DFT results

1. cubic NiHg in Pm-3m, compare: mixture: PBEsol PBEsol equilibrium volume 14.74 Å^3/atom, E<sub>f</sub> (PBEsol) 0.118 eV atom⁻¹; vs experimental value: NiHg (P4/mmm): volume 13.98 Å³/atom (diffraction)